Calculated properties

Cu4Hg2SiGeS4Se4 (P1, no. 1), ε_biax = -0.8% in the (010) plane by HSE06 -> calculated smallest direct gap 1.120 eV, energy relative to the unstrained cell 1.256 meV/atom, mean in-plane stress, positive in tension -1.101 GPa
Sc2Ga3AlN6(100) surface (C2/m, no. 12), 9.1 Å thick film by HISS+SOC -> calculated smallest direct gap 2.788 eV
SiH3Br (Cmc21), at 1 GPa by HSE06+D3 -> calculated smallest direct gap 6.096 eV
Mg2HgSSe2 (P3m1, no. 156) by PBEsol -> calculated smallest direct gap 0.644 eV
CsNaHgSe2 (I-4m2), on the lattice of CsNaHgTe2 by HSE06 -> calculated smallest direct gap 1.241 eV
epsilon-FeSi (P213) by LDA (remark: doubtful: the gap is so narrow that the bands may be crossed or inverted) -> calculated smallest direct gap 0.147 eV; vs lab value: smallest direct gap 0.07 eV (cubic FeSi (B20), single crystal, 7 K, spectroscopic ellipsometry)
KNaMg2Si4O10F2 (C2/m, no. 12) by B3LYP -> calculated smallest direct gap 7.346 eV
Fr3YLu2S6 (C2/m, no. 12) by HSE06 -> calculated smallest direct gap 3.375 eV, hole mass (harmonic mean over directions) 0.560 m_e
HfAl2F8 (C2/m), +2% biaxial strain in the (010) plane, other dimensions held by GW (G0W0@HSE06) -> calculated smallest direct gap 6.729 eV
SnHgSe2 (R3m) by HSE06 -> calculated smallest direct gap 0.698 eV
In4GaAl3As8 (I-4m2, no. 119), keeping the In4GaAl3Sb8 lattice by HISS+SOC (remark: doubtful: the gap is so narrow that the bands may be crossed or inverted) -> calculated smallest direct gap 0.119 eV
Ba2AuAs (R-3m, no. 166), keeping the Ba2AuP lattice by vdW-DF3-opt1 -> calculated smallest direct gap 0.491 eV